Calculations on CaMgPb (space group No. 129) with PBE yield a magnetic moment of 0.00 μB/atom. Calculations on ordered CuI0.5Br0.5 (space group No. 115) with r2SCAN+rVV10 yield a D_calc of 5.67 g/cm³, an energy above the convex hull of competing phases of 47 meV/atom and an atomization energy per atom of 3.03 eV per atom. Calculations on HfNb2WN4 (space group No. 25) (+0.5% biaxial strain in the (001) plane) with PBEsol yield a volume of 10.6 Å³/atom. With PBEsol, we obtain for rock-salt HfN (+1% biaxial strain in the (001) plane) a volume of 11.6 Å³/atom. Experiment gives unstrained HfN (Fm-3m) a volume of 11.53 Å³/atom (diffraction).